Gd2CN2O2 (space group P-3m1), +0.8% biaxial strain in the (0001) plane / HSE06 hybrid DFT / highest spin moment of any atom: 6.845 μB
monoclinic AgGa2Zn (space group C2/c, no. 15) / r2SCAN meta-GGA / number of electrons in occupied 4d states per Ag atom: 9.8 / normalized first moment of the occupied Ag 4d projected density of states about EF: -5.41 eV / number of electrons in occupied 3d states per Zn atom: 10 / normalized first moment of the occupied Zn 3d projected density of states about EF: -7.93 eV / number of electrons in occupied 4s states per Ga atom: 1.3 / normalized first moment of the occupied Ga 4s projected density of states about EF: -6.21 eV
ScInTeO6 (space group P-31c) / r2SCAN meta-GGA / electron effective mass in the ab plane: 0.37 m_e / electron mass parallel to the c-axis: 0.38 m_e
monoclinic Ag4Ca3Si2 (space group C2/m, no. 12) / r2SCAN meta-GGA / interband part of Im ε(ω) at a photon energy of 0.5 eV: 54 / interband part of Im ε(ω) at a photon energy of 0.75 eV: 30 / interband part of Im ε(ω) at a photon energy of 1 eV: 24 / interband part of Im ε(ω) at a photon energy of 1.25 eV: 18 / interband part of Im ε(ω) at a photon energy of 1.5 eV: 18 / interband part of Im ε(ω) at a photon energy of 2 eV: 20
trigonal BaFeO6Ru (space group P312, no. 149) / r2SCAN+U / magnitude of CQ(O): 4.61 MHz / max. NQR freq. (O): 1.32 MHz
orthorhombic CuAlS2 (copper aluminum disulfide) (space group Pna21, no. 33) / a model fitted to full electron-phonon transport (PBEsol, on bands fitted to HSE06's) / peak directionally averaged thermoelectric power factor for electrons, predicted by a model fit to full matrix elements: 9.1 μW/(cm K²)
amorphous Nb34Te66 oxide / r2SCAN meta-GGA (remark: a learned potential made the glass) / dielectric constant κ (static): 24.972
orthorhombic BiO8Pb2Sb (space group Cmmm, no. 65) / r2SCAN meta-GGA / effective mass of electrons: 0.64 m_e
triclinic O8PdS2Tl (space group P-1, no. 2) / r2SCAN meta-GGA / number of electrons in occupied 3p states per S atom: 1.2 / occupied S 3p band center relative to the valence band maximum: -6.84 eV / number of electrons in occupied 2p states per O atom: 4.8 / occupied O 2p band center relative to the valence band maximum: -3.71 eV
elpasolite AlF6K2Li / r2SCAN meta-GGA / ⟨V_Bader⟩(K): 16.4 Å3 / ⟨V_Bader⟩(Li): 3.2 Å3 / ⟨V_Bader⟩(Al): 3.0 Å3 / ⟨V_Bader⟩(F): 13.4 Å3
rhombohedral AsP6Sb (space group R3, no. 146) / DFT (PBEsol) / lowest zone-center optical phonon frequency (negative if imaginary): 62.21 cm-1
monoclinic BaCl6Zr (space group C2/c, no. 15) / r2SCAN+rVV10 / number of electrons in occupied 5p states per Ba atom: 6.0 / occupied Ba 5p band center relative to the valence band maximum: -10.77 eV / number of electrons in occupied 4d states per Zr atom: 2.4 / number of electrons in occupied 3p states per Cl atom: 5.5 / occupied Cl 3p band center relative to the valence band maximum: -1.44 eV
monoclinic Ba5CaTe6 (space group C2/m, no. 12) / r2SCAN+rVV10 / bulk modulus B0: 33 GPa
orthorhombic ordered GeSe0.5S0.5 (space group Pmc21, no. 26) / rev-vdW-DF2 / calculated band gap: 0.94 eV [measured: GeSe0.5S0.5 (alloy, Pnma): band gap 1.28 eV (optical absorption)]
Sn(100) grown on Cu2SiS3(010) / r2SCAN+rVV10 / shortest nearest-neighbor distance across the interface: 2.67 Å / interface dipole barrier: -1.09 eV
cubic La(110) grown on La2O2Te(103) / r2SCAN+rVV10 / shortest nearest-neighbor distance across the interface: 2.36 Å / interface dipole barrier: 0.59 eV
tetragonal BaLaO (space group P4/nmm, no. 129) / r2SCAN+rVV10 / volume per atom: 38.4 A^3/atom
BaScBi2 (space group C2/m) / r2SCAN+rVV10 (remark: metallic, and in good metals electrons carry most of the heat) / Pugh ratio (K/G): 2.04 / longitudinal elastic wave velocity (vl): 3.02 km s⁻¹ / transverse acoustic velocity: 1.64 km s⁻¹ / mean sound velocity vm: 1.83 km s⁻¹ / ΘD: 166 K / minimum lattice contribution to the thermal conductivity: 0.32 W/mK
rhombohedral F6NiZn (space group R-3, no. 148) / r2SCAN+U / pressure derivative of the band gap: 5.2 meV/GPa / calculated ∂Eg/∂(ln V): -0.23 eV / calculated change in the smallest direct energy gap per unit volumetric strain: -0.23 eV / incompressibility K: 43.9 GPa
Ba6GaSb2 (space group P-62m) / r2SCAN+rVV10 (remark: elastically unstable) / crystal density: 5.05 g/cm^3
trigonal B4Hf2N3Sc3 (space group P3m1, no. 156), (10-13)-oriented surface / r2SCAN meta-GGA / surface energy: 2.31 J/m^2
TlPbI3 (space group Cmcm), +1.2% biaxial strain in the (001) plane / PET-MAD-S 1.6 (machine-learned potential) / strain energy: 0.990 meV/atom / average in-plane stress (σxx + σyy)/2 (tensile > 0): 0.318 GPa
monoclinic C5H8N4O (space group P21/c, no. 14) / r2SCAN+rVV10 / ⟨V_Bader⟩(C): 8.8 Å3 / ⟨V_Bader⟩(H): 4.0 Å3 / ⟨V_Bader⟩(O): 15.7 Å3 / ⟨V_Bader⟩(N): 18.4 Å3
monoclinic P2Pd7Sn2Sr (space group C2/m, no. 12) / r2SCAN meta-GGA / lightness (L*): 75 / CIE a*: -1 / b* value: 8 / CIELAB chroma C*: 8
tetragonal BrLa2O4Sm (space group P4/mmm, no. 123) / MACE-MPA-0 (machine-learned potential) / volume per atom: 19.6 A^3/atom
orthorhombic Ca2Cu3Ga4 (space group Fmmm, no. 69) / r2SCAN meta-GGA / real permittivity ε′ at 633 nm: -16 / Im(ε) at 633 nm: 17
orthorhombic Mg5PdY (space group Cmcm, no. 63) / r2SCAN meta-GGA / resistivity × MFP, worst axis: 30.1 ×10⁻¹⁶ Ω m²
orthorhombic Al2Ca6Zn (space group Immm, no. 71) / r2SCAN meta-GGA / formation energy from the elements: -0.13 eV per atom
tetragonal Hf3Zn2 (space group P4/mmm, no. 123), (110)-oriented surface, 9.1 Å thick film / r2SCAN+SOC (remark: doubtful: it includes the strain energy of another functional's geometry) / surface energy: 1.91 J/m^2
Ba7Ti2Ta4O21 (space group R-3m), at 600 K / r2SCAN meta-GGA / lattice thermal conductivity along the a axis: 2.2 W/mK / phonon thermal conductivity along b: 2.2 W/mK / κL along c: 1.7 W/mK
LaTaO4 (space group Cmc21), W on Ta's site / r2SCAN with HSE06 band edges (remark: further charges may be stable; The perfect crystal gains by a distortion that a defect or a carrier set off in another calculation, so it is probably unstable at 0 K, and these numbers are for the undistorted form) / unpaired-spin count for q = +1: 0.00 / unpaired-spin count for q = 0: 1 / unpaired-spin count for q = -1: 2
monoclinic GaGeSr2 (space group P21/m, no. 11) / r2SCAN meta-GGA / electronic DOS at the Fermi energy: 0.51 per eV per atom